Experimentally, LiNiPO4 (Pnma) has an ordered moment of 2.2 μB (olivine, for Ni). Within revPBE+D3, olivine LiNiPO4 (remark: D3 may have made this false) is found to have a spin moment of Ni of 1.56 μB.